| compound | symmetry | system | theory | remark | result | expt. |
|---|---|---|---|---|---|---|
| Na3Sb3SnTe7 | R3 | - | r2SCAN+rVV10 | - | electron DOS mass 1.70 m_e; lightest principal electron mass 0.18 m_e; electron effective mass in the heaviest direction 0.33 m_e; splitting between the lowest and next conduction bands at the conduction band minimum 0.28 eV; valence-band DOS effective mass 0.51 m_e; smallest principal effective mass of holes 0.26 m_e | - |
| Pt3Sb | I4/mmm | - | r²SCAN | - | magnetic moment per atom 0.00 μB/atom | - |
| Al2Se3 | Cc | - | HSEsol | - | formation energy per atom -0.98 eV atom⁻¹ | formation enthalpy -566.8 kJ/mol, or -1.175 eV/atom (powder, 298 K, tabulated standard enthalpy of formation) |
| BiGaO3 | Cm | - | optB86b-vdW | - | mass per unit volume 8.25 g/cm3; E_hull (compound itself excluded from the hull) 9 meV/atom | - |
| SrMg2As2 | I4/mmm | - | r²SCAN | without LO-TO splitting | top zone-centre optical mode 322 cm⁻¹ | - |
| MoO6PbRa2 | R-3 | - | r²SCAN | - | formation energy per atom -2.38 eV atom⁻¹ | - |
| LiSb | P4/mmm | - | r2SCAN, from the optical spectrum | - | intraband plasma frequency 8.56 eV | - |
| TiN on 2.1 nm HfO2 and 0.5 nm SiO2, cap plane with 1 Y, oxygen plane with 1 N, contact plane with 4 Hf, second plane with 2 vacant | - | - | GGA-PBE | - | work of separation W_sep 5.84 J m-2 | - |
| BaPd2As2 | P2/m | neutral Ba interstitial, 30-atom cell, from the pure elements | GGA-PBEsol | doubtful | defect formation energy 1.43 eV | - |
| CdFr2Po4Sn | Fddd | - | r2SCAN+rVV10 | - | mass per unit volume 7.02 g/cm3; E_hull (compound itself excluded from the hull) 0 meV/atom | - |
| 3R-CuLaO2 | - | - | PET-OMat-S (machine-learned potential) | - | orientation-averaged phonon thermal conductivity at 300 K 12.44 W/(m K); basal-plane (⊥ c) lattice thermal conductivity at T = 300 K 11.38 W/(m K); lattice contribution to the c-axis thermal conductivity at 300 K 14.55 W/(m K); Tr(κ_L)/3 at 300 K with zero isotopic mass variance 12.48 W/(m K) | - |
| Mn3O9Sr4 | P-6 | - | r2SCAN+U | - | max. atomic moment 4.16 μ_B; magnetic polarization J 0.00 T; ferromagnetic stabilization energy relative to the lowest competing magnetic order -74 meV per magnetic atom | - |